Calculated properties

PrSF (P4/nmm); r2SCAN; α_e 1.43; polaronic binding energy of a conduction electron 63 meV; m*_pol (electron) 0.53 mₑ; Fröhlich electron-phonon coupling parameter for holes 1.95; E_b (hole polaron) 86 meV; h⁺ polaron eff. mass 1.0 mₑ
W2RuNi (Pmm2), +2% uniaxial strain along [001], other dimensions held; r²SCAN-L; Fermi-surface average of v_F 3.293 10⁵ m/s; energy relative to the unstrained structure 6.747 meV/atom; uniaxial normal stress (compression negative) 7.957 GPa
KCdSbCl6 (P312); r²SCAN+SOC; energy separation of the spin-split valence bands 0.00 meV; spin-splitting energy ΔE (CB) 280 meV
Bi4CoFe3O12 (P1); HSE06; maximum absolute local magnetic moment on Fe (atomic-sphere integration) 3.94 μ_B; maximum absolute local magnetic moment on Co (atomic-sphere integration) 2.97 μ_B; maximum absolute local magnetic moment on O (atomic-sphere integration) 0.16 μ_B
TiNiGe (Pnma), +0.75% biaxial strain in the (001) plane; r2SCAN; lowest zone-center optical phonon frequency (negative if imaginary) 107.7 cm-1
brownmillerite-type dicalcium aluminate, Cr incorporated on the Al sublattice, Wyckoff site 4a, x = 0, y = 0, z = 0.49; r²SCAN with HSE06 band edges (remark: further charges may be stable); zero-phonon line for electron capture in charge state +1 3.81 eV; Franck-Condon shift d_FC for capture of an electron by a center of charge +1 1.03 eV; average phonon energy for electron capture in charge state +1 88 meV; S (Huang–Rhys, lower bound) for e⁻ capture at q = +1 11.8; PL band maximum ħω_max for radiative capture of a CBM electron in charge state +1 2.78 eV
BaMn2CmO6 (P4/mmm); r²SCAN+U; cell volume per atom 11.8 Å3/atom
In4AtBr3 (Cmmm); r²SCAN+rVV10; calculated E_g (direct) 0.90 eV; calculated band gap in the presence of spin-orbit coupling 0.72 eV; calculated min. direct gap (incl. SOC) 0.72 eV
NaLiU2S5 (I4/m); HSE06; calculated E_g (direct) 1.84 eV
Lu10Mo3Fe15CoAl (R3m); r2SCAN; ρ 10.03 g/cc; E_compound − E_competing phases 34 meV/atom; cohesive energy E_c 4.68 eV per atom; electronic DOS g(E_F) 0.67 per eV per atom
La2Ni2O5 (C2/c); r²SCAN+U; shear modulus μ 41.2 GPa; E 112 GPa; lateral contraction ratio ν 0.36; ρ 6.88 g/cc; hydrostatic bulk modulus 131 GPa; universal anisotropic index 4.0
Ta2Nb3Mo (Cmmm); r2SCAN; volume-specific absorption cross-section σ_abs/V of a small sphere in H₂O (400–700 nm) 12 μm²/μm³; volume-specific absorption cross-section σ_abs/V of a small sphere in H₂O (700–1350 nm) 4.9 μm²/μm³
BaAg2S2 (P-3m1), Ag self-interstitial; r²SCAN with HSE06 band edges; E(+1/0) - E_VBM 1.95 eV; E_CBM - E(+1/0) 0.01 eV
Nb5Pd4P4 (I4/m); r2SCAN; electrical resistivity at 300 K 70.0 micro-ohm cm
La3Si3Cl2 (C2/m); r²SCAN+rVV10; interband imaginary permittivity ε″ at 0.5 eV 15; interband imaginary permittivity ε″ at 0.75 eV 14; interband imaginary permittivity ε″ at 1 eV 9.2; interband imaginary permittivity ε″ at 1.25 eV 10; interband imaginary permittivity ε″ at 1.5 eV 9.3; interband imaginary permittivity ε″ at 2 eV 12
neodymium hexaboride (Pm-3m); r2SCAN; cell volume per atom 10.1 Å3/atom; vs lab value: volume = 10.05 Å³/atom (diffraction)